Computed values

[PBEsol+DMFT at 600 K with a fixed double counting, paramagnetic] orthorhombic FeSbSe [Pmn2₁, orthorhombic], double counting: fixed, kelvin: 600: charge gap of the paramagnetic DMFT solution = 0.0 eV, effective mass enhancement from dynamical mean-field theory = 2.4, DMFT Sommerfeld coefficient per mole of formula units = 25.0 mJ/(mol K²), max. long-lived local moment mz (DMFT, PM phase) = 0.9 μ_B, largest equal-time local moment along one axis in DMFT = 1.90 μ_B
[PBE+D4] NaInO2 [R-3m], -2.25% uniaxial strain along [0001]: calculated Eg = 2.1 eV [experiment: unstrained NaInO2 (R-3m): band gap = 3.9 eV (powder)]
[PET-OMAD-S (machine-learned potential)] tetragonal niobium arsenide [I4₁md, tetragonal], at 10 GPa: compression modulus = 202 GPa [experiment: NbAs (tetragonal, I41md): bulk modulus = 180 GPa (high-pressure XRD)]
[GGA-PBE] tetragonal Bi₄Br₂Ir [I4/m, tetragonal]: cell volume per atom = 38 A^3/atom
[r²SCAN] orthorhombic Fe₃Mn₂P₃Zr [Amm2, orthorhombic]: net spin moment = 0.0 μ_B/atom
[AIREBO (force field)] cubic carbon [Fd3̄m, cubic], -0.8% biaxial strain in the (001) plane: energy difference ΔE with respect to the unstrained lattice = 2.777 meV/atom, average in-plane stress (tensile positive) = -10.03 GPa
[r2SCAN+U] monoclinic GdMoO₆Sr₂ [P2₁/c, monoclinic]: calculated density = 6.14 g cm⁻³, energy above the convex hull of competing phases = 2 meV/atom
[r2SCAN+rVV10] orthorhombic AsK₂P₂ [Fmmm, orthorhombic]: calculated Kane energy at the minimum direct band gap = 0.03 eV
[HSE06] SrZnSbF [P4/nmm]: cell volume per atom = 22 A^3/atom
[r2SCAN+rVV10] SrBiI [I4/mmm]: net spin moment = 0.0 μ_B/atom
[r2SCAN+rVV10] monoclinic F₄O₄P₂Sr [C2/c, monoclinic]: formation energy per atom = -2.9 eV per atom
[GGA-PBEsol] cubic AsNiSe [P2₁3, cubic]: VRH Poisson's ratio = 0.277, longitudinal wave speed cL in a polycrystal = 5.292 km/s, polycrystalline transverse sound velocity = 2.938 km/s, θD from the mean sound velocity = 385.9 K
[LAK] Al2AsN [P-4m2] (remark: doubtful: it includes the strain energy of another functional's geometry): excess enthalpy over a mechanical mixture of F4̄3m AlAs and F4̄3m AlN = 452.4 meV/atom
[r²SCAN] orthorhombic NiPd₄Sb₃Sr [Amm2, orthorhombic], no spin: calculated density = 8.44 g cm⁻³, E_coh per atom = 3.98 eV per atom, total density of states (TDOS) at EF = 0.42 per eV per atom
[r²SCAN] AgPdF3 [R-3c]: calculated density = 6.49 g cm⁻³, energy above the convex hull of competing phases = 4 meV/atom, E_coh per atom = 3.24 eV per atom
[r²SCAN] tetragonal GeRuZr [P4/nmm, tetragonal]: calculated density = 8.29 g cm⁻³, energy above the convex hull of competing phases = 134 meV/atom, E_coh per atom = 6.01 eV per atom, total density of states (TDOS) at EF = 0.35 per eV per atom
[r²SCAN] hexagonal B₄C₃Mo₃Re₂ [P6̄m2, hexagonal]: cell volume per atom = 10 A^3/atom
[PBE+U] Li4CrVO6 [C2/c]: maximum site-projected spin moment = 2.890 μ_B
[HSE06] monoclinic Br₆RaTh [C2/c, monoclinic]: calculated min. direct gap = 5.07 eV
[MACE-MPA-0 (machine-learned potential)] orthorhombic HfO₆Sr₂Ti [Amm2, orthorhombic]: G_VRH = 78.70 GPa, isotropic Young's modulus in the Voigt–Reuss–Hill (VRH) scheme = 197.5 GPa, VRH Poisson's ratio = 0.255, longitudinal wave speed cL in a polycrystal = 6.236 km/s, polycrystalline transverse sound velocity = 3.577 km/s, θD from the mean sound velocity = 497.6 K
[GGA-PBEsol] rhombohedral AlInN₂ [R3m, rhombohedral], -0.5% biaxial strain in the (0001) plane: strain component in the direction normal to (0001) = 0.260 %
[LDA] CaF2-type nickel disilicide, at 15 GPa: calculated Eg = 0.0 eV
[r²SCAN] CaGeSi [P3m1]: calculated density = 3.51 g cm⁻³, energy above the convex hull of competing phases = 45 meV/atom, E_coh per atom = 4.00 eV per atom, total density of states (TDOS) at EF = 0.12 per eV per atom
[LDA] rhombohedral NiPtS₂ [R3m, rhombohedral], freestanding sheet, 1 layer: cleavage energy Ecl = 0.5 J m⁻²
[GGA-PBEsol] LuNi2Ge2 [I4/mmm] (remark: without LO-TO splitting): highest-frequency Γ mode without LO–TO splitting = 274 1/cm
[r2SCAN+rVV10] orthorhombic K₂Te₆Tl [Imm2, orthorhombic]: cell volume per atom = 37 A^3/atom
[GGA-PBEsol] cubic antiperovskite Ca₃NSb, +0.8% uniaxial strain along [001]: hole effective mass (harmonic mean over directions) = 0.144 m₀, G_VRH = 52.70 GPa, isotropic Young's modulus in the Voigt–Reuss–Hill (VRH) scheme = 122.8 GPa, energy difference ΔE with respect to the unstrained lattice = 0.543 meV/atom, axial stress under uniaxial loading (tensile positive) = 0.980 GPa
[GGA-PBE] monoclinic Co₃GeIrSi [Pm, monoclinic]: formation energy per atom = -0.3 eV per atom
[r2SCAN+U] RbCoO2 [Pna21]: formation energy per atom = -1.4 eV per atom
[HSE06] Cs3RbH4 [Im-3m]: calculated min. direct gap = 3.09 eV
[r2SCAN+U] MnSiF6 [P-31c]: cell volume per atom = 12 A^3/atom
[r²SCAN] tetragonal AlCo₂Ta [P4/mmm, tetragonal]: product of resistivity and electron mean free path, averaged over directions = 8.588 10⁻¹⁶ Ω m², (ρλ)_ab = 8.358 10⁻¹⁶ Ω m², ρ × λ parallel to the c axis = 9.088 10⁻¹⁶ Ω m², VRH Poisson's ratio = 0.292, longitudinal wave speed cL in a polycrystal = 5.783 km/s, polycrystalline transverse sound velocity = 3.134 km/s